At the r²SCAN level, CaO8P2Sn (C2/m) shows a m_e* (DOS) of 0.70 mₑ, an electron effective density of states (Nc) at 300 K of 1.5e+19 cm⁻³, an energy of the next conduction band above the lowest one of 2.72 eV, a hole effective mass m_h* of 2.4 mₑ, a m*_DOS,h of 4.4 mₑ and a VB effective density of states at 300 K of 2.3e+20 cm⁻³.
At the r2SCAN with HSE06 band edges level, C at the N position (CN) in CaFNSr (R3m) (at the chemical potential limit most favorable to the defect) (remark: further charges may be stable) shows a defect formation energy ΔH_D,q (q = +1, E_F = E_V) of 1.82 eV, a defect formation energy ΔH_D,q (q = 0, E_F = E_V) of 3.06 eV and a defect formation energy ΔH_D,q (q = -1, E_F = E_V) of 5.07 eV.
According to r²SCAN, LiO3Ta (C2/m) has a calculated band gap of 4.1 eV. As measured, LiO3Ta (R3c) has a band gap of 4.71 eV (UV absorption edge).
According to r²SCAN, alpha-Ta5Si3 (I4/mcm) has a mean linear CTE at 300 K of 5.8 ×10⁻⁶ K⁻¹, an average linear CTE (300–1000 K) of 6.3 ×10⁻⁶ K⁻¹, a direction-averaged linear thermal expansivity at 300 K from a full quasi-harmonic calculation of 5.9 ×10⁻⁶ K⁻¹, a Grüneisen parameter γ at 300 K of 1.68, a (∂P/∂T)_V at 300 K of 3.9 MPa/K and a ΔV_ZP/V_static of 0.30 % of volume. Measurements on Ta5Si3 (I4/mcm) find a linear thermal expansion coefficient of 5.5 10⁻⁶/K (T2, along a, 293 to 1273 K).
According to HSE06, AgO8V3 (P-3m1) has a calculated lowest direct bandgap of 2.00 eV and a calculated E_g^SOC of 1.89 eV.
At the r²SCAN level, Ag5Al (C2/m) (remark: metallic, and in good metals electrons carry most of the heat) shows a B/G of 4.01, a longitudinal sound velocity of 3.93 km/s, a transverse speed of sound of 1.70 km/s, a mean sound velocity v_m of 1.92 km/s, a Θ_D of 223 K and a minimum lattice thermal conductivity κ_min of 0.62 W m⁻¹ K⁻¹.
According to r2SCAN+rVV10, InSe3Sn (P-31m) has a formation energy relative to the convex hull of 84 meV per atom, a crystal binding energy relative to isolated atoms of 3.32 eV per atom, a mass per unit volume of 5.62 g/cm^3 and a spin-orbit-corrected formation energy per atom of -0.479 eV per atom.
According to BEEF-vdW, rutile CrO2 (P42/mnm) has a formation energy of -1.9 eV per atom. In experiments on CrO2 (P42/mnm), the formation enthalpy is -598 kJ/mol, or -2.07 eV/atom (298 K).